Calculated properties

Crystal; Symmetry; System; Method; Result; experiment
Sr6Sb2PS; No. 14; -; r²SCAN+rVV10; "average Bader charge of Sr 1.37 e; average Bader charge of Sb -2.20 e; average Bader charge of P -2.16 e; average Bader charge of S -1.65 e"; -
C30H28Cl2N4O2Pt; No. 2; -; r²SCAN+rVV10 shifted to the HSE06 gap; "long-wavelength refractive index 1.82; high-frequency dielectric constant 3.30; n(589 nm) 1.87; long-wavelength refractive-index anisotropy 0.194; birefringence at a wavelength of 589 nm 0.231; V_d 20"; -
Y2SiMoO8; No. 82; +1.2% biaxial strain parallel to (001); HISS+SOC; calculated E_g^dir 4.505 eV; -
Sr2SnS3F2; No. 62; -; vdW-DF2; "unit cell dimension a 6.108 Å; unit cell dimension b 19.434 Å; cell length c 6.095 Å"; a = 5.936, b = 18.842, c = 5.949 Å (diffraction, on the paper's own axes)
Be3Cd2Zn2Se7; R3m; -; GGA-PBEsol; elastic Debye temperature θ_D 279.9 K; -
ruthenium (Ru); No. 166; 99Ru Mössbauer spectrum; r2SCAN meta-GGA; average isomer shift relative to Ru metal 0.04 mm/s; -
Ba3O2Br(01-11) slab; No. 164; -; r2SCAN meta-GGA; surface energy per unit area 0.27 J m⁻²; -
Cs2TlI5; No. 107; -; r²SCAN+rVV10; "electron density-of-states effective mass 0.31 m_0; conduction band effective density of states N_c at 300 K 4.3e+18 cm^-3; ΔE to next CB 3.04 eV; effective mass of holes 1.2 m_0; m_h* (DOS) 4.2 m_0; effective DOS N_v (T = 300 K) 2.2e+20 cm^-3"; -
CoAl3; No. 194; -; HSE06 hybrid DFT; frequency of the lowest Γ-point optical mode (negative values denote imaginary frequencies) 125.0 1/cm; -
Fe3Al2Ge; No. 194; -; r2SCAN meta-GGA; "real part ε_1 of the complex permittivity for 633 nm light 11; absorptive part ε_2 of the complex permittivity for 633 nm light 21"; -
Ti6Ir7Al16(100) slab; No. 225; terminated by half a layer of Al over Ti4Ir3; r2SCAN meta-GGA; electron work function 4.17 eV; -
Sc12Ni6P; Im-3; -; r2SCAN meta-GGA; "reflectance dip wavelength 700 nm; reflectance at the dip 48 %"; -